Computed values

Compound	Space group	Case	Functional	Remark	Result	observed
stannite Cu2BeSnS4	-	Cu-on-Sn antisite (Cu(Sn))	r²SCAN with HSE06 band edges	further charges may be stable	number of singly occupied orbitals in the -1 charge state 2	-
tetragonal RbBa2Cr2Cl11	I4/mmm, no. 139	-	r²SCAN+U+rVV10	-	number of electrons in occupied 4p states per Rb atom 6.0; occupied Rb 4p band centre relative to the VBM -8.87 eV; number of electrons in occupied 5p states per Ba atom 6.0; occupied Ba 5p band centre relative to the VBM -11.00 eV; number of electrons in occupied 3d states per Cr atom 4.5; occupied Cr 3d band centre relative to the VBM -1.91 eV	-
tetragonal Pd2ScO4	I41/a, no. 88	-	r2SCAN	-	ε′(633 nm) 5.8; imaginary part of the dielectric function at 633 nm 2.8	-
NiSn	P6/mmm	-	r²SCAN+rVV10	doubtful: it includes the strain energy of another functional's geometry	E_f -0.20 eV atom⁻¹	NiSn (phase not stated): formation enthalpy -62.7 kJ/mol (298 K)
ZrGe(010) [Pnma] on MoO2(10-1) [P21/c]	-	-	r²SCAN+rVV10	-	W_sep 2.04 J/m2; minimum interfacial distance 1.99 Å; junction contact potential -1.18 eV	-
Ru(0001)/ScPO4(100) stack	-	-	r²SCAN+rVV10	-	metal–substrate distance 2.05 Å	-
triclinic FrCo(SO4)2	P-1, no. 2	-	r²SCAN+U	-	distance to the convex hull 5 meV/atom; density ρ 4.21 g/cm3; SOC-corrected formation energy -1.629 eV atom⁻¹	-
cubic Sr6Si2NF	Fm-3m, no. 225	-	r²SCAN+rVV10	-	11 component of the elastic stiffness tensor in Voigt notation 102 GPa; 12 component of the elastic stiffness tensor in Voigt notation 17.7 GPa; 44 component of the elastic stiffness tensor in Voigt notation 34.1 GPa	-
orthorhombic HfRh2	Pnma, no. 62	-	r2SCAN	-	CIELAB lightness 78; a* 0.00; CIELAB b* 4; metric chroma C*ab 4	-
chalcopyrite BeSnP2	-	Pr atom occupying a Sn lattice site (Pr(Sn)), in the growth that favours it most	r²SCAN with HSE06 band edges	further charges may be stable	charge-state 0 formation energy (EF at the VB maximum) 2.93 eV; charge-state -1 formation energy (EF at the VB maximum) 3.23 eV	-
orthorhombic MgCd2S3	Imm2, no. 44	Mg-on-Cd antisite (Mg(Cd)), in the growth that favours it most	r²SCAN with HSE06 band edges	-	formation energy ΔEf with the Fermi level at the center of the bandgap 0.03 eV	-
rhombohedral CdHgZn3S5	R3m, no. 160	-	PBEsol	-	harmonic mean of the directional hole effective masses 0.372 m_e	-
monoclinic TlBiSnS3	P21/m, no. 11	-	r²SCAN shifted to the HSE06 gap + spin-orbit coupling	-	long-wavelength refractive index 3.81; optical dielectric constant 14.5; real part of the complex refractive index at 589 nm 4.35; long-wavelength birefringence 0.300; double refraction for 589 nm light 0.299; absorption threshold for vertical transitions at α = 1 μm⁻¹ 1.08 eV	-
tetragonal Ti2WFe	P4/mmm, no. 123	-	r2SCAN	-	number of electrons in occupied 3d states per Ti atom 2.9; centre of gravity of the occupied Ti 3d states with respect to the Fermi energy -1.62 eV; number of electrons in occupied 5d states per W atom 5.2; centre of gravity of the occupied W 5d states with respect to the Fermi energy -1.87 eV; number of electrons in occupied 3d states per Fe atom 6.8; centre of gravity of the occupied Fe 3d states with respect to the Fermi energy -1.96 eV	-
orthorhombic HgCdS2	Pna21, no. 33	-	r²SCAN+rVV10	-	electron effective mass mn* (density of states) 0.091 m_e; effective density of states in the conduction band at 300 K 6.9e+17 per cm³; splitting between the lowest and second-lowest conduction bands 1.49 eV; effective mass of holes 1.0 m_e; hole DOS mass mdh 1.6 m_e; valence band effective density of states Nv at 300 K 4.9e+19 per cm³	-
monoclinic Cd(BF4)I	C2/m, no. 12	-	r²SCAN+rVV10 shifted to the HSE06 gap	-	absorption threshold for vertical transitions at α = 1 μm⁻¹ 4.55 eV; theoretical E_onset − Eg 0.42 eV; absorption threshold for vertical transitions at α = 10 μm⁻¹ 5.07 eV; optical absorption coefficient for vertical transitions at a wavelength of 589 nm 0.00 per μm; maximum theoretical PV efficiency for a 0.5-micrometer-thick absorber (direct absorption only) 0.0 %	-
orthorhombic RbTbCdTe3	Cmcm, no. 63	-	r²SCAN+rVV10 shifted to the HSE06 gap	-	index of refraction along a at a wavelength of 589 nm 2.97; refractive index n along [010] at λ = 589 nm 2.70; refractive index n in the crystallographic c direction at λ = 589 nm 2.91	-
trigonal TlPbSbCl6	P-31c, no. 163	-	HSE06	-	theoretical Eg (direct) 3.25 eV; theoretical band gap in the presence of spin-orbit coupling 2.98 eV; theoretical spin-orbit-corrected direct band-gap energy 2.98 eV	-
monoclinic zirconium dioxide (ZrO2)	C2/m, no. 12	-	rigid-ion Morse (force field)	-	atomic volume 14.8 Å³ per atom	ZrO2 (P21/c): volume 11.73 Å³/atom (298 K, diffraction)
tetragonal In2ZnGeN4	I-4, no. 82	-	PBEsol	-	lowest zone-center optical phonon frequency (negative if imaginary) 131.3 cm⁻¹	-
orthorhombic K2SrOsO5	Immm, no. 71	-	r2SCAN	-	number of electrons in occupied 3p states per K atom 5.9; occupied K 3p band centre relative to the VBM -13.38 eV; number of electrons in occupied 5d states per Os atom 5.0; occupied Os 5d band centre relative to the VBM -5.34 eV; number of electrons in occupied 2p states per O atom 5.0; occupied O 2p band centre relative to the VBM -3.32 eV	-
monoclinic CoTeO4	P21/c, no. 14	at 600 K	r²SCAN+U	-	median free path of the heat carriers 20 nm; median group velocity of heat-carrying phonons 3.6 km s⁻¹; median relaxation time of heat-carrying phonons 5.4 ps	-
Ag9GaSe6	P213	-	r2SCAN	-	electron effective mass mn* (density of states) 0.078 m_e; effective density of states in the conduction band at 300 K 5.5e+17 per cm³; splitting between the lowest and second-lowest conduction bands 1.81 eV; effective mass of holes 2.5 m_e; hole DOS mass mdh 3.4 m_e; valence band effective density of states Nv at 300 K 1.6e+20 per cm³	-
orthorhombic TiPtSi	Pnma, no. 62	-	r2SCAN	-	⟨V_Bader⟩(Ti) 10.1 Å³; ⟨V_Bader⟩(Pt) 21.2 Å³; ⟨V_Bader⟩(Si) 12.9 Å³	-